| Formula | Space group | System | lab value | Functional | Remark | Result |
|---|---|---|---|---|---|---|
| Cd$_{2}$MgS$_{3}$ | #164 | -0.5% biaxial strain in the (0001) plane | - | GGA-PBEsol | - | computed band gap 0.80 eV |
| beta-ditantalum nitride | - | dilute Hf$_\text{Ta}$ defect | - | r²SCAN | with a chemical potential of -0.39 eV for the replaced atom | heat of solution from its element -1.07 eV |
| In4NP2As | R3m | at 8 GPa | - | GGA-PBEsol | - | computed band gap 0.00 eV |
| TaKCs$_{2}$Te$_{4}$ | #121 | - | - | r2SCAN+rVV10 | - | electrons per atom (filled shells, Cs 5p) 6.0; band centre from the valence band top (filled shells, Cs 5p) -8.26 eV; electrons per atom (filled shells, K 3p) 6.0; band centre from the valence band top (filled shells, K 3p) -13.72 eV; electrons per atom (filled shells, Ta 5d) 3.7; band centre from the valence band top (filled shells, Ta 5d) -1.73 eV |
| FePbCa$_{2}$Cl$_{8}$ | #10 | - | - | r2SCAN+U+rVV10 | - | energy of formation -1.97 eV per atom |
| beta-iron monoboride | #62 | - | bulk modulus = 248 GPa (powder, X-ray diffraction in a diamond anvil cell to 24 GPa) | r²SCAN | - | log moment slope with log volume 1.43; hydrostatic bulk modulus 236 GPa |
| Ba(NO2)2·H2O | P65 | - | - | r²SCAN | - | electron density of states mass 4.2 m_e; effective density of conduction states at 300 K 2.2e+20 per cm³; distance to the next conduction band 0.00 eV; hole mass 33 m_e; hole density of states mass 26 m_e; effective density of valence states at 300 K 3.3e+21 per cm³ |
| Sn$_{3}$Ti$_{2}$O$_{10}$ | #35 | vanadium-for-Ti substitution | - | r2SCAN, against HSE06's band edges | - | defect's donor level, below the conduction-band bottom 1.76 eV; defect's acceptor level, above the valence-band top 2.76 eV; defect's deepest level, from the nearer band edge 1.76 eV |
| CdTl$_{2}$CsF$_{5}$ | #71 | - | - | r²SCAN | - | field gradient Vzz (Cs) 7.68 ×10²¹ V/m²; field gradient's asymmetry (Cs) 0.15; quadrupole coupling size (Cs) 0.637 MHz; highest NQR line (Cs) 0.136 MHz; field gradient Vzz (Tl) -7.38 ×10²¹ V/m²; field gradient's asymmetry (Tl) 0.73 |
| SnAlGa | #11 | - | - | r²SCAN | - | resistivity times mean free path along worst axis 11.1 ×10⁻¹⁶ Ω m² |
| Mg$_{3}$Cs$_{2}$H$_{8}$ | #12 | - | - | r2SCAN shifted to the HSE06 gap | - | onset of direct absorption at 1 per μm 4.53 eV; computed onset above band gap 0.78 eV; onset of direct absorption at 10 per μm 4.85 eV; direct absorption at 589 nm 0.00 per μm; efficiency of an ideal solar cell 0.5 μm thick by direct absorption 0.0 % |
| InVO$_{4}$ (indium vanadate) | #30 | at 600 K | - | r²SCAN | - | cubic forces at classical thermal displacements percent of harmonic 20; four phonon percent of heat carrying phonons scattering 15; tunnelling percent of conductivity 19 |
| GaZn$_{3}$CuS$_{5}$ | #1 | - | - | HSE | - | computed least direct gap 2.70 eV; computed band gap with spin-orbit coupling 2.70 eV |
| AuCrS2 | P63/mmc | - | - | HSE | - | computed least direct gap 2.72 eV; density 6.69 g/cm³ |
| InPtCoHf | #216 | - | - | r²SCAN | - | energy of formation -0.65 eV per atom |
| InScNa$_{2}$O$_{4}$ | #10 | - | - | r²SCAN | - | field gradient Vzz (Sc) 1.98 ×10²¹ V/m²; field gradient's asymmetry (Sc) 0.69; quadrupole coupling size (Sc) 10.6 MHz; highest NQR line (Sc) 2.15 MHz; field gradient Vzz (In) 4.90 ×10²¹ V/m²; field gradient's asymmetry (In) 0.10 |